Reported measurements

## Fe3Ge (P63/mmc, Z = 2, diffraction)
Experimental results
unit-cell volume: 97.69 Å³

## YPd2Pb (Fm-3m, 16 atoms per cell, powder X-ray diffraction)
Experimental results
unit-cell volume: 312.5 Å³

## FeCu2Al7 (tetragonal, P4/mnc, 40 atoms per cell, X-ray diffraction)
Experimental results
unit-cell volume: 590.3 Å³

## PrNi4In (MgCu4Sn type, F-43m, 24 atoms per cell)
Experimental results
unit-cell volume: 363.5 Å³

## KBiSe2 (R-3m, hexagonal axes, 12 atoms per cell, 298 K, diffraction)
Experimental results
unit-cell volume: 362.7 Å³

## CH4N5Cl (Cc, 44 atoms per cell, diffraction)
Experimental results
unit-cell volume: 532.8 Å³

## Fe2P (Pnma, Z = 4, powder XRD)
Experimental results
unit-cell volume: 136.9 Å³

## In3Ni2 (P-3m1, Z = 1, diffraction)
Experimental results
unit-cell volume: 88.25 Å³

## NbCl3O (P42/mnm, 20 atoms per cell, diffraction)
Experimental results
unit-cell volume: 467.9 Å³

## K2Se (fluorite or antifluorite, Fm-3m, Z = 4)
Experimental results
unit-cell volume: 454.9 Å³

## Rb2Mo2O7 (Ama2, 88 atoms per cell, 293 K, diffraction)
Experimental results
unit-cell volume: 1563 Å³

## Th (Fm-3m, 4 atoms per cell, diffraction)
Experimental results
unit-cell volume: 131.4 Å³